[optB88-vdW] CaGe2 (I4/mmm): mean atomic volume = 25.5 Å³ per atom
[PBEsol] ZnSiN2 (R3m, no. 160): elastic stiffness constant C13 = 97.34 GPa, elastic stiffness constant C33 = 371.3 GPa, elastic stiffness constant C44 = 76.83 GPa, Poisson's ratio from the Hill-averaged bulk and shear moduli = 0.287, vL (polycrystal) = 8.017 km s⁻¹, transverse wave speed cT in a polycrystalline solid = 4.384 km s⁻¹
[r²SCAN+rVV10] orthorhombic PrBO3: shear modulus = 58 GPa, modulus of elasticity = 151 GPa
[r2SCAN] WRbB3O8 (P1, no. 1): mean atomic volume = 15.1 Å³ per atom
[PBEsol] chalcopyrite TlCuS2: formation energy from the elements = -0.25 eV atom⁻¹; vs expt.: formation enthalpy = -98.61 kJ/mol, or -0.2555 eV/atom (298 K, EMF with liquid electrolyte)
[r2SCAN] Li2GeN2 (I4/mmm, no. 139): average electron effective mass = 0.46 m_0
[r²SCAN+rVV10] IrNaK2F6 (Fm-3m, no. 225): volumetric mass density = 4.69 g/cc, E_hull (compound itself excluded from the hull) = -8 meV atom⁻¹, cohesive energy Ec = 4.15 eV atom⁻¹
[PBEsol] SnZr2B2 (P-6m2, no. 187): PBEsol orientation-averaged coefficient of linear thermal expansion α at room temperature in the full quasiharmonic approximation = 7.0 10⁻⁶/K, magnitude ratio of negative to positive mode contributions to the CTE at room temperature (PBEsol) = 0.0 %
[r2SCAN] CdHg3S4 (P3_121, no. 152): mean atomic volume = 23.5 Å³ per atom
[r²SCAN+rVV10] SbBO3 (R3m, no. 160): total magnetic moment per atom = 0.00 Bohr magnetons per atom
[PBEsol] c-BN, ε_[110] = -2%, uniaxial: computed Eg = 4.10 eV; vs expt.: unstrained BN (zincblende, F-43m): band gap = 6.17 eV
[r2SCAN] CdCsSb (P2_13, no. 198): formation energy from the elements = -0.48 eV atom⁻¹